Simulation summary

PbInSeI [R3m] / r2SCAN+rVV10 / volume: 34.1 Å³ per atom
CsNaNp2Cl8 [C2/m] / r2SCAN+rVV10 / volume: 28.4 Å³ per atom
TaNb3As2P2 [Cm] / N12 / volume: 15.9 Å³ per atom
PtCuPTe2 [Cmc21], (100) biaxial strain, ε = -2% / r2SCAN meta-GGA / volume: 21.1 Å³ per atom
TiCo4Ni [F-43m] / EAM (force field) / volume: 12.5 Å³ per atom
TiO2 [P63/mmc] / WC / volume: 24.0 Å³ per atom; vs expt.: TiO2 (P42/mnm): volume 10.39 Å³/atom (300 K, diffraction)
Ca9Te2Se [C2/m] / MACE-MPA-0 (machine-learned potential) / volume: 39.2 Å³ per atom
ScRhSnAl4 [P4/mmm], (100) biaxial strain, ε = -1% / SevenNet-l3i5 (machine-learned potential) / volume: 18.0 Å³ per atom
Ca2Ir2GaSi [P4mm] / HSE06 hybrid DFT / volume: 20.4 Å³ per atom
GaIn3As4 [P2/m] / PET-MAD-S 1.6 (machine-learned potential) / volume: 22.4 Å³ per atom
Ca2YS3 [P-3m1] / TM / volume: 21.9 Å³ per atom
Na3MoN3 [Cc] / r2SCAN meta-GGA / volume: 15.0 Å³ per atom
ScPtAlSi [C2/m] / r2SCAN meta-GGA / volume: 16.4 Å³ per atom
AuInSe2 [I-42d] / TM / volume: 27.3 Å³ per atom
AgInTe2 [P3m1] / DFT (PBEsol) / volume: 33.2 Å³ per atom; vs expt.: AgInTe2 (I-42d): volume 33.02 Å³/atom (diffraction)
Rb3K2AgF6 [C2/m] / r2SCAN meta-GGA / volume: 19.6 Å³ per atom
CoV3S6 [P6322] / r2SCAN meta-GGA / volume: 15.7 Å³ per atom
WFePt6 [C2/m] / r2SCAN meta-GGA / volume: 15.0 Å³ per atom
InGa4As4Sb [Cm] / DFT (PBEsol) / volume: 24.8 Å³ per atom
La6OsO12 [R-3] / r2SCAN meta-GGA / volume: 16.0 Å³ per atom
Sc2Ag [I4/mmm] / r2SCAN meta-GGA / volume: 21.6 Å³ per atom
CaYAuAg [F-43m] / OFR2 / volume: 22.7 Å³ per atom
In8NP7 [P-4m2] / DFT (PBEsol) / volume: 23.9 Å³ per atom
MgZn2F6 [P-31m], P = 8 GPa / SevenNet-l3i5+D3(BJ) (machine-learned potential) / volume: 10.6 Å³ per atom
Ag2Ga2S3Te [C2] / r2SCAN meta-GGA / volume: 23.5 Å³ per atom
Ni2Ga2Sn [P-3m1] / r2SCAN meta-GGA / volume: 15.2 Å³ per atom
HfSbSe4 [C2/m] / r2SCAN+rVV10 / volume: 26.3 Å³ per atom
Al2Te2BrCl [Cm] / r2SCAN+rVV10 / volume: 31.9 Å³ per atom
BeCdSe2 [Cm] / PET-OMAD-S+D3(BJ) (machine-learned potential) / volume: 21.1 Å³ per atom
Sc5SnTe4 [I4/m] / DFT (PBEsol) / volume: 24.6 Å³ per atom
Ga6Al2P5Sb3 [R3m] / DFT (PBEsol) / volume: 23.3 Å³ per atom
AgZnGa2 [Pmna] / r2SCAN meta-GGA / volume: 17.1 Å³ per atom